First-principles data

* monoclinic NiSbAs [Cc]: HSEsol net magnetic moment μ 0.00 μB/atom
* BaNpTiO6 [P-31c]: r²SCAN effective mass of electrons 13.00 m₀
* orthorhombic Cd2ZnTe2Se [Cmc2_1], Sm substituting for Cd, in the growth regime where the defect forms most readily: r²SCAN+rVV10 with HSE06 band edges formation energy in the +1 charge state with the Fermi level at the valence band maximum 0.22 eV, formation energy in the 0 charge state with the Fermi level at the valence band maximum 1.96 eV, formation energy in the -1 charge state with the Fermi level at the valence band maximum 4.21 eV
* tetragonal Ca4Sb2Te [I-42d], for T = 600 K: r²SCAN+rVV10 κL along a in a single 100 nm grain 0.81 W/(m·K), lattice thermal conductivity κL of an individual 100 nm crystallite along the b axis 0.81 W/(m·K), intragrain lattice thermal conductivity along c for a grain size of 100 nm 0.91 W/(m·K)
* trigonal Ag3Zn7Ga [P3m1]: r²SCAN ρλ along the worst axis 12.9 ×10⁻¹⁶ Ω m²
* rhombohedral Rb3Ce3ThSe8 [R-3m]: r²SCAN+rVV10 shifted to the HSE06 gap long-wavelength index of refraction 2.05, ε∞ 4.19, index of refraction n for 589 nm light 2.11, long-wavelength Δn 0.127, double refraction for 589 nm light 0.148, Abbe value 22
* tetragonal RbS2 [I-42d]: r²SCAN+rVV10 electron occupation of the 4p subshell per rubidium atom 6.0, centroid of the occupied Rb 4p PDOS (E_VBM = 0) -10.45 eV, electron occupation of the 3p subshell per sulfur atom 4.5, centroid of the occupied S 3p PDOS (E_VBM = 0) -2.72 eV
* orthorhombic RuAl2 [Fddd], Al and Ru on each other's sites, charge: 0: r²SCAN close anti-site pair energy 4.55 eV
* hexagonal LaMn2Ir3 [P6/mmm]: r²SCAN (remark: metallic, and in good metals electrons carry most of the heat) ratio of bulk modulus to shear modulus 2.15, longitudinal elastic wave velocity (vl) 4.58 km s⁻¹, transverse speed of sound 2.45 km s⁻¹, mean sound speed 2.74 km s⁻¹, Debye characteristic temperature 314 K, minimum phonon thermal conductivity 0.78 W/(m·K)
* tetragonal Nb3Cu2 [I4/mmm]: r²SCAN unit-cell edge length a 3.283 Å, lattice parameter c 14.52 Å
* cubic ScTaFeRu [F-43m]: r²SCAN avg. Bader charge (Sc) 1.51 e, avg. Bader charge (Ta) 0.91 e, avg. Bader charge (Fe) -0.80 e, avg. Bader charge (Ru) -1.62 e
* Zn8Se3Te5 [Cm], Bi substituting for Te (site 5 of 5), 10% Bi: r²SCAN unit-cell edge length a 28.74 Å, b lattice parameter 4.160 Å, lattice parameter c 7.317 Å, average bond length at the dopant site (4 nearest neighbors) 2.656 Å, lattice volume change on a per-atom basis 0.313 %
* trigonal CaZn2P2(0001) on top of cubic GaAs(111)B: r²SCAN+rVV10 with HSE06 band edges valence band offset (CaZn2P2 relative to GaAs) 0.214 eV, conduction band offset (CaZn2P2 relative to GaAs) 0.405 eV
* trigonal NiC (nickel monocarbide) [P-3m1]: r²SCAN+rVV10 (remark: the magnetic order is undecided) net magnetic moment μ 0.36 μB/atom
* orthorhombic AlTa3O9 [Pmc2_1]: r²SCAN density 7.71 g cm⁻³, decomposition energy (negative if stable) 136 meV per atom, cohesive energy per atom 7.09 eV atom⁻¹
* Ti2VO5 [C2/c]: r²SCAN+U stiffness coefficient c44 93.7 GPa, stiffness coefficient c55 85.7 GPa, stiffness coefficient c66 84.7 GPa, stiffness coefficient c15 23.3 GPa, stiffness coefficient c25 9.3 GPa, stiffness coefficient c35 -7.8 GPa
* hexagonal Ca2NCl (calcium nitride chloride) [P6_3/mmc], neutral missing Cl atom, supercell size: 32 atoms: MS1 (remark: doubtful) calculated largest eigenvalue gap in the neighborhood of the Fermi level 0.792 eV
* tetragonal AgZn2InTe4 [I-42m], N substituting for Te: DD-RSH-CAM (0/−1) acceptor level above the valence band 0.05 eV, (0/−1) acceptor level below the conduction band 1.84 eV
* film of Mo(110) on CuAl2-type Ta2Si(112): r²SCAN+rVV10 work of separation (WoS) 4.63 J m-2, min(W_sep, 2γ_metal) 4.63 J m-2, contact angle 68 deg, interfacial distance 2.07 Å
* geikielite (MgTiO3) [R-3]: the RPA on formation and cohesion (on r²SCAN's orbitals) (remark: from hcp Ti) E_f (RPA) -3.19 eV atom⁻¹ [measured: formation enthalpy -1570 kJ/mol, or -3.26 eV/atom (298 K, Kubaschewski's thermochemical tables)]
* K2ZnCl4 [Pnma]: r²SCAN+rVV10 dE_g/dP 36.7 meV/GPa, calculated dE_g/d ln V -0.62 eV, calculated dE_g^dir/d ln V -0.62 eV, incompressibility K 16.9 GPa
* tetragonal Al2SnSe [I-42d]: PET-OMat-S (machine-learned potential) ΔHf -0.23 eV atom⁻¹
* film of Rh(111) on X1 oxyorthosilicate-type La2SiO5(100): r²SCAN+rVV10 interfacial distance 2.29 Å
* monoclinic In4TeS3 [C2/m], Cm atomic arrangement with 0% mixed pairs: PBEsol volume 25.0 Å³/atom
* SrRuRh2Ga4 [R-3m], 99Ru Mössbauer spectrum: r²SCAN Ru isomer shift δ (vs. Ru metal) -0.66 mm/s, Ru quadrupole interaction eQV_zz -0.23 mm/s, main component Vzz of the EFG tensor at Ru -2.92 ×10²¹ V/m², quadrupole asymmetry parameter for ruthenium 0.00
* orthorhombic Sr2Cu2Sn [Immm]: r²SCAN L* (CIELAB colour) 81, a* -2, yellowness (b*) 12, CIELAB chroma 12
* trigonal SnPt2S4Se2 [P3m1], [1-100] axis strained uniaxially by -3%: r²SCAN+D3(BJ) unit-cell edge length a 3.564 Å, lattice parameter c 16.72 Å, density 7.050 g cm⁻³, average nearest-neighbor distance ⟨dNN⟩ 2.457 Å, minimum first-shell distance around Se 2.466 Å, longest Se–neighbour distance in the first coordination sphere 2.657 Å
* rhombohedral Li2ZrI6 [R-3]: r²SCAN+rVV10 exfoliation energy 12.8 meV/Å^2, per-atom exfoliation energy 64 meV per atom, ionization potential (IP) of the isolated layer 6.58 eV
* tetragonal CuW8 [I4/mmm]: SG4 calculated band-gap energy 0.00 eV
* monoclinic Sc6Te3Se2S [C2/m]: r²SCAN ħω_p 0.76 eV, vF,rms 2.05 ×10⁵ m/s, product of electrical resistivity ρ and carrier mean free path λ 218 ×10⁻¹⁶ Ω m², lowest plasma frequency ωp 0.50 eV, highest plasma frequency ωp in any direction 1.01 eV, figure of merit ρλ along the optimal transport axis 142 ×10⁻¹⁶ Ω m²
* CdCr2SnO6 [R3]: HSE06 calculated band-gap energy 3.60 eV
* tetragonal Ti4Mn3Al [P4/mmm]: r²SCAN density of states at the Fermi level 0.52 per eV per atom